Computed values

BN [F-43m], +2% biaxial strain in the (111) plane, other dimensions held by HSE06@PBE => theoretical band gap E$_{g}$ 5.76 eV [expt.: unstrained BN (cubic, F-43m): band gap = 6.2 eV (indirect)]
laurite (RuS$_{2}$), 3 GPa by GW (G0W0 from PBEsol) => theoretical band gap E$_{g}$ 0.71 eV [expt.: RuS2 (Pa-3) at ambient pressure: band gap = 1.4 eV]
NaCl (sodium chloride) [P6$_{3}$/mmc, #194] by PBE => mean atomic volume 28.0 Å³ per atom [expt.: NaCl (Fm-3m): volume = 22.42 Å³/atom (295 K, diffraction)]
Cd$_{2}$PCl [P3m1, #156], atomically thin sheet, layer count 3 by PBE+D3(BJ) => cleaving energy 0.33 J m-2
Ni$_{3}$InSnS$_{2}$ (nickel indium tin sulfide) [R$\bar{3}$m, #166] by PBEsol with the coupling to phonons => electronic heat capacity coefficient γ$_{el}$ 10.52 mJ/(mol K²)
Zr7F26 [Ibam] by r2SCAN (remark: the magnetic order is undecided) => maximum magnetic moment on an individual atom 0.40 Bohr magnetons, volume magnetization μ$_{0M}$ 0.00 T
H$_{2}$TeO$_{4}$ [P2$_{1}$2$_{1}$2$_{1}$, #19] by r2SCAN+D3(BJ) => theoretical band gap E$_{g}$ 2.29 eV
cubic ScF$_{3}$ by r2SCAN+rVV10 => magnetization M 0.00 μ_B/atom
CsUO$_{3}$Cl [P2$_{1}$/m, #11] by r2SCAN => r2SCAN coherence fraction κ$_{C}$/(κ$_{P}$ + κ$_{C}$) at room temperature 14 %, ratio of maximum to minimum directional lattice thermal conductivity at room temperature from the Boltzmann transport equation with the r2SCAN functional 5.51, lowest directional κ$_{L}$ at room temperature (r2SCAN, phonon BTE) 0.39 W/m·K, mean relative phonon linewidth at room temperature (r2SCAN) 4.8 %, r2SCAN-BTE phonon thermal conductivity at room temperature, maximised over all directions 2.15 W/m·K, direction-averaged phonon thermal conductivity of the isotopically pure crystal at room temperature from the Boltzmann transport equation with r2SCAN 1.05 W/m·K
rock-salt TiC [Fm-3m] by r2SCAN => DOS within ~0.4 eV of E$_{F}$ 0.140 states/eV per atom, unscreened plasma energy averaged over polarisation directions 3.808 eV, orientationally averaged ρλ figure of merit 23.39 10⁻¹⁶ Ω m²
Hf-Ru-Bi compound Hf$_{6}$RuBi$_{2}$ [P$\bar{6}$2m, #189], element: Ru, at: L by a learned potential, harmonic, on a structure that the potential relaxed and DFT didn't => lowest Γ-point optical phonon frequency from a machine-learned potential (negative if imaginary) 66 cm^-1, MLIP highest zone-center phonon frequency without the non-analytical correction 181 cm^-1, lowest cell-doubling zone-boundary phonon frequency (MLIP, imaginary modes shown as negative) 37 cm^-1, imaginary soft-mode frequency from an ML potential (most negative value, 0 if none) 0 cm^-1, upper limit of the phonon spectrum predicted by an ML potential 202 cm^-1, MLIP-predicted mean phonon wavenumber 110 cm^-1
CsSb$_{4}$O$_{6}$Cl [P6/mmm, #191] by HSE06 => theoretical smallest direct gap 3.99 eV
FeOF [P31m, #157] by r2SCAN+rVV10 => theoretical smallest direct gap 1.90 eV
Ba$_{2}$Ag$_{2}$NiO$_{2}$S$_{2}$ [I4/mmm, #139] by r2SCAN linear response, Monte Carlo => antiferromagnetic ordering temperature T_N from linear-response exchange parameters 137 K
purple plague (AuAl$_{2}$) [Fm$\bar{3}$m, #225], under biaxial strain of +2% in the (001) plane by PBEsol => ρ$_{0λ}$ within the basal plane 9.973 10⁻¹⁶ Ω m², ρλ product along [001] 10.95 10⁻¹⁶ Ω m², strain-induced change in total energy 5.450 meV/atom, mean in-plane stress (negative in compression) 2.574 GPa
γ-TiAl by PBEsol => electrical resistivity at 300 K 19.8 micro-ohm cm [expt.: TiAl (phase not stated): resistivity = 48.5 μΩ cm (fused sample)]
NaAs$_{4}$O$_{6}$Cl [C2/m, #12] by r2SCAN, of the electrons alone, at long wavelengths => optical anisotropy Δn 0.308, refraction index 1.890
B1 PbTe by PBEsol => polycrystalline Poisson's ratio ν (Hill average) 0.249, longitudinal wave speed c$_{L}$ in a polycrystal 3.128 km/s, polycrystalline shear wave velocity 1.809 km/s, Debye temperature from elastic constants 185.8 K [expt.: Poisson's ratio = 0.27 (cubic, 293 K, polycrystal average from single-crystal data), longitudinal speed of sound = 2910 m/s (300 K, ultrasonic pulse-echo), transverse speed of sound = 1600 m/s (NaCl type), Debye temperature = 176.7 K (rock salt, 0 K, from elastic constants, ultrasonic wave velocity)]
SbB$_{4}$As$_{3}$O$_{16}$ [P$\bar{4}$, #81] by r2SCAN+rVV10 => magnetization M 0.00 μ_B/atom
MgO [Fm-3m] by PBEsol => bulk modulus K 158 GPa [expt.: bulk modulus = 159.6 GPa (B1 halite (rocksalt), single crystal, single-crystal synchrotron XRD in diamond-anvil cell)]
Sc-Au-Be compound ScAuBe [Pnma, #62] by a learned potential, quasi-harmonic to first order, on a structure that the potential relaxed and DFT didn't => average linear thermal expansion coefficient at room temperature (machine-learning potential) 10.9 ppm/°C, average linear CTE (300–1000 K, MLIP) 11.9 ppm/°C, average Grüneisen parameter at room temperature from a machine-learning potential 1.66, thermal pressure coefficient αK_T at room temperature (MLIP) 3.87 MPa/K, linear thermal expansion coefficient along the a axis at room temperature from a machine-learning potential 13.7 ppm/°C, α$_{b}$ (300 K, MLIP) 3.8 ppm/°C
MgHfN$_{2}$ (magnesium hafnium nitride) [R$\bar{3}$m, #166] by PBE => E$_{form}$ -1.40 eV/atom
tiemannite (HgSe), under biaxial strain of +4.5% in the (001) plane by PBE => lowest optical phonon frequency at Γ (imaginary shown as negative) 100.9 cm^-1
InS (indium sulfide) [P6$_{3}$/mmc, #194], atomically thin sheet, layer count 2 by PBE+D3(BJ) => cleaving energy 0.29 J m-2
Ta-Ag compound TaAg$_{3}$ [Pm$\bar{3}$m, #221] by EAM (force field) => mean atomic volume 17.1 Å³ per atom
Ca-Mg-Cu compound CaMgCu [Pnma, #62] by r2SCAN+rVV10, for the best-conducting or the mean polarisation => ħω_p of the lowest plasmon (most conductive polarisation or polarisation average) 10.92 eV
HgTaO3 [P-31m] by r2SCAN+D4 => mean atomic volume 18.2 Å³ per atom
ZnHg$_{3}$Te$_{4}$ (zinc mercury telluride) [P$\bar{4}$3m, #215] by PET-OMAD-S (machine-learned potential) => bulk modulus K 43 GPa
MoH$_{2}$ (molybdenum hydride) [I4/mmm, #139], at the lattice parameters of TiH$_{2}$ by PET-MAD-S 1.6 (machine-learned potential) (remark: doubtful: it relaxed to a cell whose proportions differ from the given one's by over 8%) => Voigt–Reuss–Hill shear modulus 111.6 GPa, Hill-averaged Young's modulus 278.7 GPa, C11 338.7 GPa, C12 95.76 GPa, C13 119.5 GPa, C33 316.8 GPa
Li$_{2}$PtI$_{6}$ (lithium platinum iodide) [P$\bar{3}$1m, #162] by r2SCAN+rVV10 => D$_{calc}$ 5.47 g/cm^3, atomization energy per atom 2.72 eV/atom
BaTc$_{4}$P$_{2}$ (barium technetium phosphide) [Cmmm, #65] by r2SCAN => E$_{form}$ -0.61 eV/atom
PbSbO$_{2}$Cl [Cmcm, #63] by r2SCAN => D$_{calc}$ 6.93 g/cm^3, E$_{hull}$ (compound itself excluded from the hull) -53 meV/atom, atomization energy per atom 3.92 eV/atom [expt.: density = 7.02 g/cm³ (nadorite)]